zincblende BN, biaxial ε∥ = -2%, (001) plane
functional: BLYP
conduction-band effective mass: 0.40 m₀

monoclinic LaLuSc2O6 (P21/m)
functional: r2SCAN
volume: 12.7 Å³ per atom

B1 LiCl
functional: r2SCAN
computed band gap Eg: 7.35 eV
lab value: band gap = 9.33 eV

rhombohedral ZnIn2S4 (R3m), sheet, 2 layers
functional: PET-MAD-S 1.6+D3(BJ) (machine-learned potential)
cleavage energy Ecl: 0.60 J m⁻²

orthorhombic CsMnFeSb2 (Cmmm)
functional: r2SCAN
formation energy per atom: -0.30 eV atom⁻¹

trigonal TaMoTe2Se2 (P-3m1)
functional: r²SCAN+rVV10
largest atomic magnetic moment: 0.39 μB
magnetisation μ0M: 0.06 T
magnitude of the spin polarization at the Fermi level: 39 %
energy gain of the FM state over the most stable alternative spin configuration: 0.0 meV per magnetic atom

tetragonal LaPdSi3 (I4mm)
functional: r²SCAN with the coupling to phonons
electronic specific heat coefficient γ calculated with r2SCAN: 4.06 mJ/(mol K²)

tetragonal CuSnO2 (P4mm), atomically thin sheet, 2-layer
functional: PBE+D3(BJ)
cleavage energy Ecl: 0.39 J m⁻²

tetragonal Ba2CdWO6 (I4/m)
functional: r2SCAN
crystallographic density Dx: 7.58 g/cm3
energy above the convex hull of competing phases: -32 meV per atom
cohesive energy per atom: 5.66 eV atom⁻¹

NaYSe2 (C2/m)
functional: r2SCAN
energy above the convex hull of competing phases: 44 meV per atom

rhombohedral MnFeC2O6 (R-3), 1/1 SL
functional: r2SCAN
remark: not the ground state
max. atomic spin moment ms: 4.569 μB

orthorhombic Ga2Se2S (Imm2)
functional: HSE06
computed lowest direct bandgap: 2.44 eV
crystallographic density Dx: 4.44 g/cm3

orthorhombic Nb10O23I4 (Cmm2)
functional: r²SCAN+rVV10
energy above the convex hull of competing phases: 28 meV per atom
cohesive energy per atom: 6.36 eV atom⁻¹

rocksalt AgBr
functional: r²SCAN+rVV10
volume: 23.6 Å³ per atom
lab value: volume = 24.07 Å³/atom (diffraction)

hexagonal NaLiBa2Bi2 (P-6m2)
functional: r²SCAN+rVV10
volume: 34.6 Å³ per atom

monoclinic Pb2TiTcO6 (C2/m)
functional: r2SCAN
magnetisation μ0M: 0.00 T
energy gain of the FM state over the most stable alternative spin configuration: -91 meV per magnetic atom

tetragonal K2Li3InS4 (P4222)
functional: PBEsol
magnetic moment: 0.00 Bohr magnetons per atom

rhombohedral Mn4FeCo2 (R-3m)
functional: r2SCAN
crystallographic density Dx: 7.27 g/cm3
cohesive energy per atom: 3.81 eV atom⁻¹
Fermi-level density of states: 0.47 per eV per atom

rhombohedral In6WO12 (R-3)
functional: r2SCAN
formation energy per atom: -1.94 eV atom⁻¹

BaSnBrCl3 (P21/m)
functional: the Bethe-Salpeter equation (on r²SCAN's bands)
lowest singlet exciton binding energy from the Bethe–Salpeter equation: 0.495 eV
singlet–triplet energy gap ΔEST: 574.8 meV

SbAs2 (P-3m1)
functional: r2SCAN
crystallographic density Dx: 5.86 g/cm3
cohesive energy per atom: 2.74 eV atom⁻¹
Fermi-level density of states: 0.11 per eV per atom

CoRhF6 (P-1)
functional: r²SCAN+U
remark: the magnetic order is undecided
largest atomic magnetic moment: 2.71 μB
magnetisation μ0M: 0.48 T
energy gain of the FM state over the most stable alternative spin configuration: -0.1 meV per magnetic atom

cubic Na8S3O (Pm-3m)
functional: PBE
remark: doubtful
harmonic mean of the directional hole effective masses: 1.226 m₀

orthorhombic KLi2As (Pmmn)
functional: PBE
magnetic moment: 0.00 Bohr magnetons per atom